Calculated properties

- rock-salt CaTe [Fm-3m], at 1 GPa: PBEsol volume 30.4 Å³ per atom [observed: CaTe (Fm-3m) at ambient pressure: volume 31.93 Å³/atom (diffraction)]
- SrRh2Si2 [I4/mmm, #139]: r2SCAN volume 18.0 Å³ per atom
- Sc2AlN3 [P3m1]: AM05 volume 13.0 Å³ per atom
- Ti2O3(CNO)2 [P-1, #2]: r²SCAN+rVV10 volume 13.1 Å³ per atom
- cubic cadmium monosulfide [F-43m, #216]: Stillinger-Weber (force field) volume 24.8 Å³ per atom [observed: volume 24.81 Å³/atom (diffraction)]
- Sn3SeTe2 [P-3m1, #164], +1.2% biaxial strain parallel to (0001): PBEsol volume 29.7 Å³ per atom
- TlFeSe2 [C2/m, #12]: r²SCAN+rVV10 volume 25.9 Å³ per atom [observed: volume 25.75 Å³/atom (diffraction)]
- Co2TaWO8 [P2, #3]: r²SCAN+U volume 10.9 Å³ per atom
- SrPdTl2 [Cmcm, #63]: r²SCAN+rVV10 volume 25.2 Å³ per atom [observed: volume 25.20 Å³/atom (273 K, diffraction)]
- Li4CeSi2 [R-3m, #166]: r²SCAN+rVV10 volume 18.1 Å³ per atom
- B1 yttrium monoantimonide: r²SCAN+rVV10 volume 29.6 Å³ per atom [observed: volume 29.28 Å³/atom (diffraction)]
- La2O2Se [P-3m1], +1.5% uniaxial strain along [0001]: PET-MAD-S 1.6 (machine-learned potential) volume 20.8 Å³ per atom [observed: unstrained La2O2Se (P-3m1): volume 20.44 Å³/atom (diffraction)]